compound	symmetry	method	r²SCAN energy gap without spin-orbit interaction [eV]	experiment
C16H14BrNO2S2	P-1	r2SCAN meta-GGA	2.13	-
Sn(SO<sub>3</sub>)<sub>2</sub>	P2<sub>1</sub>/c	r2SCAN meta-GGA	3.39	-
La<sub>2</sub>AlRhO<sub>6</sub>	Fm-3m	r2SCAN meta-GGA	1.83	-
Pb<sub>2</sub>(PO<sub>4</sub>)I	P2<sub>1</sub>/c	r2SCAN meta-GGA	3.28	-
Cu<sub>2</sub>MoSe<sub>4</sub>	I-42m	r2SCAN meta-GGA	1.01	-
Y<sub>2</sub>SnS<sub>4</sub>	C2/m	r2SCAN meta-GGA	1.12	-
IrSi<sub>3</sub>P<sub>3</sub>	P2<sub>1</sub>	r2SCAN meta-GGA	1.65	IrSi3P3 (Cm): smallest direct gap 1.8 eV (powder, diffuse reflectance)
Tl<sub>2</sub>CaO<sub>2</sub>	R-3m	r2SCAN meta-GGA	2.01	-